Computed values

When MnBiO3 (perovskite) is measured, the saturation moment per atom is 0.72 μB. r2SCAN+U predicts that rhombohedral MnBiO₃ (#148) has a total magnetic moment per atom of 0.80 μB/atom.
r2SCAN+rVV10 gives FeSeI (P21/c) a ρ of 4.80 g/cc and an E_coh per atom of 3.31 eV per atom.
SevenNet-l3i5 (machine-learned potential) predicts that rhombohedral TaNaP₂ (#166) has a min. optical phonon freq. at Γ (imag. as negative) of 130.0 cm^-1.
DFT-PBEsol gives antifluorite Rb2Se (Fm-3m) (at 2 GPa) a ν_VRH of 0.372, an isotropic aggregate VP of 2.997 km/s, an isotropic aggregate VS of 1.354 km/s and an elastic-constant Debye temperature TD of 135.5 K.
DFT (r2SCAN) gives Tl2Mn2ThSe5 (C2/m) an E_form of -1.12 eV per atom.
DFT (r2SCAN) gives BaHoCu2O5 (P4/mmm) an E_form of -2.14 eV per atom.
When unstrained SiC (β, F-43m) is measured, the thermal conductivity is 4.9 W/(cm K). PET-MAD-S 1.6 (machine-learned potential) gives 3C-SiC (-2% uniaxial strain along [110]) a mean phonon thermal conductivity κph at a temperature of 300 K of 501.6 W/mK and a κl,avg (300 K, no isotope scattering) of 576.0 W/mK.
DFT-PBE gives cubic LaB₆ (#221) (+1% uniaxial strain along [001]) a calculated energy band gap of 0.00 eV.
DFT (r2SCAN) gives trigonal Sn₂BaS₂ (#164) a cell volume per atom of 34.9 Å^3/atom.
optB86b-vdW gives a nanosheet of trigonal GeSe₂ (#164) (1 layer) a cleavage energy Ecl of 0.38 J m-2.
MACE-MPA-0 (machine-learned potential) predicts that TiWAlC (P63mc) has a B0 of 213 GPa.
PET-OMAD-S (machine-learned potential) predicts that cubic SnAuLi₂ (#216) (remark: without LO-TO splitting) has a highest optical phonon frequency at Γ of 344 cm^-1.
DFT-PBE predicts that orthorhombic Pd₂TeCl₂ (#72) has a cell volume per atom of 29.1 Å^3/atom.
GFN1-xTB (tight binding) predicts that NbW3Se8 (Pmm2) (-3% biaxial strain in the (010) plane) has a calculated energy band gap of 0.00 eV.
In experiments on RbLuSe2 (R-3m), the volume is 29.06 Å³/atom (153 K, diffraction). r2SCAN+rVV10 predicts that RbLuSe2 (R-3m) has a cell volume per atom of 29.1 Å^3/atom.
r2SCAN+U gives FeB2O4 (I-4) a B0 of 187 GPa.
DFT (r2SCAN) predicts that rhombohedral Zr₃KTe₆ (#148) has a ρ of 4.75 g/cc, an energy relative to competing phases of -12 meV per atom, an E_coh per atom of 4.31 eV per atom and an electronic DOS g(EF) of 0.40 per eV per atom.
Experiment gives LiF (Fm-3m) a formation enthalpy of -616.93 kJ/mol, or -3.197 eV/atom (298 K). DFT (r2SCAN) gives wurtzite LiF (#186) an E_form of -3.14 eV per atom.
r2SCAN+rVV10 gives hexagonal Pt₂Ba₂I (#194) a cell volume per atom of 33.1 Å^3/atom.
DFT-PBE predicts that a nanosheet of VWS₄ has a min. optical phonon freq. at Γ (imag. as negative) of 145.6 cm^-1.
DFT (LDA) gives rhombohedral ordered Mg₀.₅Zn₀.₅O (#166) (+0.8% uniaxial strain along [1-100]) a cell volume per atom of 9.2 Å^3/atom.
GW (G0W0@PBE) gives CaCl2-type CaBr2 (Pnnm) a calculated energy band gap of 6.84 eV.
isotropic Eliashberg theory in PBEsol predicts that LiTiAl6 (Fm-3m) has an isotropic Migdal–Eliashberg critical temperature of 0.0 K.
hybrid DFT (HSE06) predicts that trigonal Cu₂ThP₂ (#164) has an Eg (HSE06) of 0.38 eV.